Simulation summary

Ba6Gd2O18Te3 in Immm by harmonic phonons (r2SCAN, with PBEsol's Born charges) → r2SCAN first phonon gap ω_top/ω_bottom (no gap = 1) 1.18, phonon zero-point energy computed with the r2SCAN functional 56.2 meV per atom, r2SCAN vibrational entropy at 298 K 742 J/(mol K), molar heat capacity at constant volume at 298 K (harmonic, r²SCAN) 583 J/(mol K)
Te2Zr3 in I4/mmm by r2SCAN+rVV10, harmonic → r2SCAN first phonon gap ω_top/ω_bottom (no gap = 1) 1, phonon zero-point energy computed with the r2SCAN functional 26.6 meV per atom, r2SCAN vibrational entropy at 298 K 183.5 J/(mol K)
ordered Ta0.5Nb0.5Ni3 in Pmm2 by r2SCAN, harmonic → r2SCAN first phonon gap ω_top/ω_bottom (no gap = 1) 1, phonon zero-point energy computed with the r2SCAN functional 35.5 meV per atom, r2SCAN vibrational entropy at 298 K 116.8 J/(mol K), r2SCAN harmonic volumetric specific heat at 298 K 3.2 MJ/(m³·K)
B11 AgTi in P4/nmm by r2SCAN, harmonic → r2SCAN first phonon gap ω_top/ω_bottom (no gap = 1) 1, phonon zero-point energy computed with the r2SCAN functional 30.9 meV per atom, r2SCAN vibrational entropy at 298 K 68.0 J/(mol K)
AlB6V2 in P6/mmm by r2SCAN, harmonic → r2SCAN first phonon gap ω_top/ω_bottom (no gap = 1) 1.02, phonon zero-point energy computed with the r2SCAN functional 100.7 meV per atom, r2SCAN vibrational entropy at 298 K 95.4 J/(mol K)
BaGe2 in P4332 by r2SCAN, harmonic → r2SCAN first phonon gap ω_top/ω_bottom (no gap = 1) 1, phonon zero-point energy computed with the r2SCAN functional 22.0 meV per atom, r2SCAN vibrational entropy at 298 K 126.6 J/(mol K)
Be3Ni in Pm-3m, element: Ni by r2SCAN, harmonic → r2SCAN first phonon gap ω_top/ω_bottom (no gap = 1) 1.77, phonon zero-point energy computed with the r2SCAN functional 75.7 meV per atom, r2SCAN vibrational entropy at 298 K 60.4 J/(mol K), mean vibration frequency of nickel atoms with the r²SCAN meta-GGA 180 1/cm, nickel mean force constant ⟨F⟩ calculated with r2SCAN 139 N/m, square root of the one-axis MSD of nickel atoms at 0 K calculated with the r²SCAN functional 0.043 Å
LiI in Fm-3m by r2SCAN, harmonic → r2SCAN first phonon gap ω_top/ω_bottom (no gap = 1) 1.37, phonon zero-point energy computed with the r2SCAN functional 21.9 meV per atom, r2SCAN vibrational entropy at 298 K 87.2 J/(mol K); vs observed: standard entropy = 86.8 J/(mol K) (298.15 K, evaluated compilation)
BeNi2Si in Fm-3m by r2SCAN, harmonic → r2SCAN first phonon gap ω_top/ω_bottom (no gap = 1) 1.42, phonon zero-point energy computed with the r2SCAN functional 51.1 meV per atom, r2SCAN vibrational entropy at 298 K 91.6 J/(mol K)
Ba2O7SrTi2 in Fmm2 by r2SCAN, harmonic → r2SCAN first phonon gap ω_top/ω_bottom (no gap = 1) 1.02, phonon zero-point energy computed with the r2SCAN functional 55.2 meV per atom, r2SCAN vibrational entropy at 298 K 280 J/(mol K)
zincblende aluminum arsenide (AlAs) by r2SCAN, harmonic → r2SCAN first phonon gap ω_top/ω_bottom (no gap = 1) 1.51, phonon zero-point energy computed with the r2SCAN functional 44.6 meV per atom, r2SCAN vibrational entropy at 298 K 53.0 J/(mol K); vs observed: standard entropy = 60.2 J/(mol K) (cubic, 298 K)
Mn2N3Ni in Immm by r2SCAN, harmonic → r2SCAN first phonon gap ω_top/ω_bottom (no gap = 1) 1, phonon zero-point energy computed with the r2SCAN functional 61.6 meV per atom, r2SCAN vibrational entropy at 298 K 108.6 J/(mol K), r2SCAN harmonic volumetric specific heat at 298 K 3.73 MJ/(m³·K)